## Li3Au (Fe3Al type (D0_3), Fm-3m, Z = 4)
Lab-measured results
unit-cell volume: 250.3 Å³

## Re2Te5 (Pbca, Z = 12, diffraction)
Lab-measured results
unit-cell volume: 2390 Å³

## BaSb2O6 (P-31m, 9 atoms per cell, 294 K, diffraction)
Lab-measured results
unit-cell volume: 140.3 Å³

## Ba2LaNbO6 (cubic, Fm-3m, 40 atoms per cell)
Lab-measured results
unit-cell volume: 634.3 Å³

## Ga2MgO4 (spinel, Fd-3m, 56 atoms per cell)
Lab-measured results
unit-cell volume: 570.8 Å³

## ZrRuAs (P-62m, Z = 3)
Lab-measured results
unit-cell volume: 146.2 Å³

## CaSi2 (R-3m, hexagonal axes, Z = 3, powder X-ray diffraction)
Lab-measured results
unit-cell volume: 201.3 Å³

## PdAu2F8 (P21/c, 22 atoms per cell, diffraction)
Lab-measured results
unit-cell volume: 317.9 Å³

## Er3Al5O12 (Ia-3d, 160 atoms per cell, 295 K, diffraction)
Lab-measured results
unit-cell volume: 1721 Å³

## C8H7CoNO5 (P-1, 44 atoms per cell, 293 K, diffraction)
Lab-measured results
unit-cell volume: 420.8 Å³

## LaPt4Ge12 (filled skutterudite, Im-3, Z = 2)
Lab-measured results
unit-cell volume: 641.3 Å³

## Ba2YbRuO6 (Fm-3m, Z = 4, 100 K, neutron powder diffraction)
Lab-measured results
unit-cell volume: 566.7 Å³

## NaI (rocksalt, Fm-3m, Z = 4, 298 K)
Lab-measured results
unit-cell volume: 271.2 Å³

## Ca(NH2)2 (tetragonal, I41/amd, Z = 4)
Lab-measured results
unit-cell volume: 272.7 Å³

## Ba3BaSb2O9 (6H perovskite, P63/mmc, 30 atoms per cell)
Lab-measured results
unit-cell volume: 529.1 Å³

## Fe2Nb (C14 (MgZn2 type), P63/mmc, Z = 4)
Lab-measured results
unit-cell volume: 159.2 Å³

## YCo3B2 (P6/mmm, 6 atoms per cell, diffraction)
Lab-measured results
unit-cell volume: 66.04 Å³

## VB2 (hexagonal, P6/mmm, 3 atoms per cell)
Lab-measured results
unit-cell volume: 24.16 Å³

## Ba2As2Se5 (P21, 36 atoms per cell, 293 K, diffraction)
Lab-measured results
unit-cell volume: 1052 Å³

## H7C3N3O5 (C2/c, 72 atoms per cell, 100 K, diffraction)
Lab-measured results
unit-cell volume: 639.1 Å³

## RuSr2GdCu2O8 (Ru1212, P4/mmm, 14 atoms per cell, 298 K)
Lab-measured results
unit-cell volume: 170.1 Å³

## ZnPH7C4N2O3 (P212121, Z = 4, 100 K, diffraction)
Lab-measured results
unit-cell volume: 734.8 Å³

## CoH8C3N2O6 (P212121, Z = 4, 290 K, diffraction)
Lab-measured results
unit-cell volume: 807.3 Å³

## Li (bcc, Im-3m, 2 atoms per cell, 298 K)
Lab-measured results
unit-cell volume: 42.88 Å³

## CuSe2 (Pnnm, Z = 2, diffraction)
Lab-measured results
unit-cell volume: 116.6 Å³

## H5C5BrNCl (Pca21, 52 atoms per cell, 297 K, diffraction)
Lab-measured results
unit-cell volume: 670.5 Å³

## C4H8BaO7 (P-1, Z = 2, 100 K, diffraction)
Lab-measured results
unit-cell volume: 397 Å³

## Nb6Ni16Ge7 (Mg6Cu16Si7 type, Fm-3m, Z = 4)
Lab-measured results
unit-cell volume: 1522 Å³

## Ba2SnS4 (Pna21, 56 atoms per cell, diffraction)
Lab-measured results
unit-cell volume: 1654 Å³

## Sb8Pb3S15 (C2/c, 104 atoms per cell, diffraction)
Lab-measured results
unit-cell volume: 2659 Å³

## La10Al5Br4 (I4/mcm, Z = 4, 293 K, diffraction)
Lab-measured results
unit-cell volume: 2246 Å³

## C8H8AgN3O3 (P-1, Z = 2, 293 K, diffraction)
Lab-measured results
unit-cell volume: 468.3 Å³